r²SCAN+rVV10 with HSE06 band edges gives I4mm BaSrTi2O6(100) [perovskite (110)] on P31c Si3N4(10-10) a VBO (BaSrTi2O6 relative to Si3N4) of -1.67 eV and a CBO (BaSrTi2O6 relative to Si3N4) of -4.50 eV.
PBE0 gives Ba2V2Te2O11 (space group P21/m) a cell volume per atom of 16.6 Å³ per atom. Experimentally, it has a volume of 16.18 Å³/atom (293 K, diffraction).